DFT results

- ordered Mg$_{0.25}$Zn$_{0.25}$Cd$_{0.5}$Te$_{0.25}$Se$_{0.75}$ in Cm, #8: r²SCAN orientationally averaged effective hole mass (harmonic average) 0.341 m₀, maximum phonon frequency at Γ (simulation cell) 297.7 cm⁻¹, mixing enthalpy with respect to Cm MgZnCd$_{2}$Te$_{4}$ and Cm MgZnCd$_{2}$Se$_{4}$ 31.49 meV atom⁻¹
- Ni5Al3 in Cmmm: r²SCAN ΔH$_{f}$ -0.6 eV per atom
- SrLaCuTeS$_{2}$ in Cmcm, #63: r2SCAN+rVV10 (remark: elastically unstable) C$_{11}$ 116 GPa, C$_{12}$ 29.4 GPa, C$_{13}$ 12.5 GPa, C$_{22}$ 53.4 GPa, C$_{23}$ 24.6 GPa, C$_{33}$ 79.7 GPa
- monoclinic yttrium oxide in C2/m, #12, N substituting for O, Wyckoff position 2a at (0, 0, 0), chemical potentials most favourable to the defect: r2SCAN with HSE06 band edges (remark: further charges may be stable) E$_{f}$(q = +3, E$_{F}$ = E$_{VBM}$) -2.20 eV, E$_{f}$(q = 0, E$_{F}$ = E$_{VBM}$) 1.80 eV, E$_{f}$(q = -1, E$_{F}$ = E$_{VBM}$) 3.87 eV
- SrCa$_{8}$ in I4/mmm, #139: r²SCAN zz component of the Sr electric-field-gradient tensor in its principal axis system -0.20 ×10²¹ V/m², asymmetry parameter of the electric field gradient at Sr 0.00, modulus of the strontium nuclear quadrupole coupling e²Qq/h 1.51 MHz, highest Sr NQR frequency 0.252 MHz
- MgHf$_{4}$Rh$_{5}$ in P4/mmm, #123: r²SCAN Hf 5d projected DOS at the Fermi level (states/eV per Hf atom) 0.59, Rh 4d projected DOS at the Fermi level (states/eV per Rh atom) 0.50
- gallium oxide (Ga$_{2}$O$_{3}$) in Fddd, #70: r²SCAN bulk modulus 164 GPa [observed: Ga2O3 (C2/m): bulk modulus 182.6 GPa (single crystal, resonant ultrasound spectroscopy)]
- BInNiRh2 in P4/mmm: GGA-PBEsol lowest zone-centre optic mode frequency (negative when imaginary) 109.6 cm⁻¹
- Hf$_{2}$CoAs$_{2}$ in P6$_{3}$/mmc, #194: r²SCAN volume 17 Å3/atom
- La2Ir3CuAl4 in P-4m2: r²SCAN ΔH$_{f}$ -0.8 eV per atom
- strontium nickelate (SrNiO$_{3}$) in P6$_{3}$mc, #186: r2SCAN with spin–orbit coupling spin splitting of the valence band 0.00 meV, spin splitting Δ$_{CB}$ 0.00 meV
- Pt$_{2}$Ni$_{3}$Si$_{4}$ in P3m1, #156: mBEEF volume 14 Å3/atom